First-principles data

- alpha-beryllium sulfate: r2SCAN+rVV10 V/N 11.3 Å³ per atom; vs observed: volume 11.59 Å³/atom (diffraction)
- CuPS (Pnma): HSEsol computed smallest valence-to-conduction band separation at the same k-point 0.66 eV, mass density 4.12 g/cm^3, energy relative to competing phases 20 meV atom⁻¹
- RhSeCl (P6₃mc): r2SCAN magnetic moment 0.00 μ_B/atom
- YbPd3B (Pm-3m): r2SCAN ΔH_f -0.60 eV atom⁻¹
- alpha-ferrous sulfate (Cmcm), +2.4% uniaxial strain along [100]: PBE (remark: doubtful) cell parameter along the c axis 6.585 Å, mean lateral strain ε_lat -1.385 %
- La₂NiCoO₆ (R3̄), double counting: following, kelvin: 600: PBEsol+DMFT at 600 K, paramagnetic paramagnetic DFT+DMFT gap 0.4 eV, maximum persistent local magnetic moment along one axis in the paramagnetic state (DMFT) 1.7 μB, largest unscreened (instantaneous) local moment along one axis within DMFT 1.79 μB
- Sc₃AlN₄ (C2/m), (010)-oriented surface, 4.6 Å film: PBEsol average nearest-neighbor distance 2.012 Å, slab thickness d between the centres of the outermost atoms 3.072 Å, minimum interatomic distance 1.857 Å
- rock-salt calcium selenide (Fm3̄m), +1% biaxial strain in the (001) plane: PBE+D3 V/N 26.3 Å³ per atom
- ZrIn₂ (Cmmm): PBEsol electrical resistivity of a square nanowire 8 nm wide at 300 K 37.5 μΩ cm
- InBN₂ (P4̄m2): HSE06@PBE computed minimum direct band gap 2.001 eV
- CsK₂BN₂ (I4/mmm): r2SCAN magnetic moment 0.00 μ_B/atom
- Ca₂CuO₂Br₂ (I4/mmm): r2SCAN linear response, mean field Néel temperature in the mean-field approximation (linear response) 461 K